Computed values

compound, symmetry, system, experiment, method, remark, average volume per atom [Å³ per atom]
delafossite CuCoO2, No. 166, -, volume = 10.05 Å³/atom (diffraction), r²SCAN+U, -, 9.8
Ti7Ni6, No. 166, +1.5% isotropic strain within the (0001) plane, -, DFT-HSE06, doubtful: the cell's symmetry or starting geometry may have kept it from a lower structure, 13.5
Mg3Te2S, Cc, at 1 GPa, -, MACE-MPA-0 (machine-learned potential), -, 29.7
ordered Ba0.5Sr0.5RuO3, No. 194, at 6 gigapascals, -, PET-OMAD-S (machine-learned potential), -, 12.3
In2B2Al3As7, No. 160, -2% isotropic strain within the (0001) plane, -, DFT-PBEsol, -, 21.1
AgxCu1−xInSe2 (x = 0.25), No. 122, random-alloy phase, -, r²SCAN+rVV10, -, 25.0
B4As3N, No. 215, -, -, DFT-r2SCAN, -, 11.5
Hf2TiSnC2, No. 194, -, -, DFT-r2SCAN, -, 14.9
Fr2KAm2Si4O14, No. 65, -, -, DFT-r2SCAN, -, 16.2
ordered Sn0.25Si0.25Ge0.5, No. 42, +1.5% isotropic strain within the (010) plane, -, SOGGA, -, 26.2
ordered Zn0.25Cd0.25Hg0.5Se0.25Te0.75, No. 25, -, -, DFT-HSE06, -, 32.0
Ni2Cu2Sn, No. 107, -, -, DFT-HSE06, -, 13.1
antimony telluroiodide (SbTeI), No. 12, -, volume = 34.63 Å³/atom (diffraction), r²SCAN+rVV10, -, 35.7
NbNi3P2, Pm, -, -, DFT-r2SCAN, -, 12.1
ordered Cd0.75Zn0.25O, No. 166, -, -, DFT-r2SCAN, -, 12.2
BiNbO5, P-1, -, -, DFT-r2SCAN, -, 12.8